tetragonal Lu2Ca3C7 in #139 by r2SCAN meta-GGA → V/N 14.8 Å^3/atom
tetragonal Pb2TlSm in #123 by GGA-PBEsol → V/N 27.4 Å^3/atom
monoclinic MoLiCl4 in #10 by r2SCAN+rVV10 → V/N 21.5 Å^3/atom
tetragonal GaInN2 in #115, -2.4% uniaxial strain along [001] by GFN1-xTB (tight binding) → V/N 14.7 Å^3/atom
monoclinic FeCsSeS in #12 by r2SCAN+rVV10 → V/N 29.6 Å^3/atom
hexagonal Na2SeO in #186 by DFT-LDA → V/N 17.4 Å^3/atom
orthorhombic CdNa2O2 in #30 by r2SCAN meta-GGA → V/N 14.3 Å^3/atom
Cr3Si-type Ta3Si by PBE+rVV10L → V/N 16.7 Å^3/atom
orthorhombic Ni2LaBa5O10 in #42 by r2SCAN+U → V/N 16.5 Å^3/atom
trigonal CdBeSSe in #156, -2.25% biaxial strain in the (0001) plane by GGA-PBEsol → V/N 19.9 Å^3/atom
GeSb2Se2Te2 in Cm by rVV10 → V/N 29.9 Å^3/atom
rhombohedral AuK3Se2 in #167 by r2SCAN+rVV10 → V/N 33.9 Å^3/atom; vs lab value: volume = 34.49 Å³/atom (diffraction)
Cu3Au-type Pt3Sc by r2SCAN meta-GGA → V/N 15.7 Å^3/atom; vs lab value: volume = 15.50 Å³/atom (diffraction)
MAX-phase AlTi2N by PET-OMAD-S (machine-learned potential) → V/N 12.9 Å^3/atom
B2 RuZr in #221, at 4 GPa by GGA-PBEsol → V/N 16.6 Å^3/atom; vs lab value: RuZr (Pm-3m) at ambient pressure: volume = 17.16 Å³/atom (diffraction)
Ba4Pd4P3 in R3 by r2SCAN meta-GGA → V/N 27.0 Å^3/atom